{"formula": "orthorhombic CaBrCl", "sg": "Cmmm", "xc": "DFT (LDA)", "V/N [Å³ per atom]": 29}
{"formula": "orthorhombic TiSSe", "sg": "I2_12_12_1", "case": "-1% uniaxial strain along [010]", "xc": "DFT (r2SCAN)", "V/N [Å³ per atom]": 27}
{"formula": "tetragonal Al5P2As3", "sg": "I-4m2", "xc": "hybrid DFT (HSE06)", "V/N [Å³ per atom]": 22}
{"formula": "monoclinic Na2RuH2F8", "sg": "C2/m", "xc": "DFT (r2SCAN)", "V/N [Å³ per atom]": 11}
{"formula": "Sc3AsTe3", "sg": "P63/m", "xc": "r2SCAN+rVV10", "V/N [Å³ per atom]": 30}
{"formula": "In4BiSb3", "sg": "I4mm", "xc": "DFT (LDA)", "V/N [Å³ per atom]": 28}
{"formula": "orthorhombic Pd3Cu", "sg": "Pmmm", "xc": "DFT (r2SCAN)", "V/N [Å³ per atom]": 14}
{"formula": "YbPtSb", "sg": "F-43m", "xc": "hybrid DFT (HSE06)", "V/N [Å³ per atom]": 24}
{"formula": "trigonal InAl5NAs5", "sg": "P3m1", "xc": "SevenNet-0 (machine-learned potential)", "V/N [Å³ per atom]": 22}
{"formula": "ScSI", "sg": "Pmmn", "xc": "optB86b-vdW", "V/N [Å³ per atom]": 29}
{"formula": "orthorhombic K2NaLiO2", "sg": "Ibam", "xc": "DFT (r2SCAN)", "V/N [Å³ per atom]": 15}
{"formula": "triclinic Ag4SiGeS6", "sg": "P1", "case": "-2% uniaxial strain along [100]", "xc": "MACE-MPA-0 (machine-learned potential)", "V/N [Å³ per atom]": 22}
{"formula": "Fe4CoBe20Al5", "sg": "I-4", "xc": "DFT-PBEsol", "V/N [Å³ per atom]": 9}
{"formula": "Sr2AsBr", "sg": "R-3m", "case": "+2.4% biaxial strain in the (0001) plane", "xc": "mBEEF", "V/N [Å³ per atom]": 35}
{"formula": "triclinic SrZnCo(PO4)2", "sg": "P-1", "xc": "r2SCAN+U", "V/N [Å³ per atom]": 12}
{"formula": "hexagonal In3V2NiSe6", "sg": "P-62m", "xc": "hybrid DFT (HSE06)", "V/N [Å³ per atom]": 23}
{"formula": "Ba2AlNbO6", "sg": "R-3m", "xc": "DFT (r2SCAN)", "V/N [Å³ per atom]": 13}
{"formula": "monoclinic CdZn3Se2Te2", "sg": "Cm", "xc": "Stillinger-Weber (force field)", "V/N [Å³ per atom]": 27}
{"formula": "orthorhombic Ge3S2Se", "sg": "Immm", "xc": "MS1", "V/N [Å³ per atom]": 21}
{"formula": "monoclinic Ga2S3", "xc": "DFT (r2SCAN)", "V/N [Å³ per atom]": 22, "experimental value": "volume 21.34 Å³/atom (294 K, diffraction)"}
{"formula": "rhombohedral Al2O3", "sg": "R-3", "xc": "DFT-PBEsol", "V/N [Å³ per atom]": 9, "experimental value": "Al2O3 (R-3c): volume 8.53 Å³/atom (diffraction)"}
{"formula": "Sb2OSSe", "sg": "C2/m", "xc": "SevenNet-0+D3(BJ) (machine-learned potential)", "V/N [Å³ per atom]": 22}
{"formula": "BaNi2Si", "sg": "Pmmn", "xc": "DFT (r2SCAN)", "V/N [Å³ per atom]": 20}
{"formula": "Sr2ScLaIr", "sg": "P4/mmm", "xc": "hybrid DFT (HSE06)", "V/N [Å³ per atom]": 38}
{"formula": "Sr6YRh(BO3)6", "sg": "R-3", "xc": "DFT (r2SCAN)", "V/N [Å³ per atom]": 12}
{"formula": "triclinic C18H8B2N4O4", "sg": "P-1", "case": "at 3 GPa", "xc": "rVV10", "V/N [Å³ per atom]": 10, "experimental value": "C18H8B2N4O4 (P-1) at ambient pressure: volume 11.64 Å³/atom (173 K, diffraction)"}
{"formula": "Zr8Co2Ni", "sg": "C2/m", "xc": "DFT (r2SCAN)", "V/N [Å³ per atom]": 20}
{"formula": "cubic WO3", "case": "at 10 GPa", "xc": "DFT (LDA)", "V/N [Å³ per atom]": 13, "experimental value": "WO3 (P21/c) at ambient pressure: volume 13.24 Å³/atom (diffraction)"}
{"formula": "BaMgOPo", "sg": "P63mc", "case": "+3% biaxial strain in the (0001) plane", "xc": "DFT (r2SCAN)", "V/N [Å³ per atom]": 30}
{"formula": "V2AlC MAX phase", "sg": "P6_3/mmc", "xc": "TM", "V/N [Å³ per atom]": 12}
{"formula": "trigonal VWS3Se", "sg": "P3m1", "xc": "r2SCAN+D3(BJ)-ATM", "V/N [Å³ per atom]": 19}
{"formula": "Cr5B3", "sg": "I4/mcm", "xc": "DFT-PBEsol", "V/N [Å³ per atom]": 9, "experimental value": "volume 9.18 Å³/atom (diffraction)"}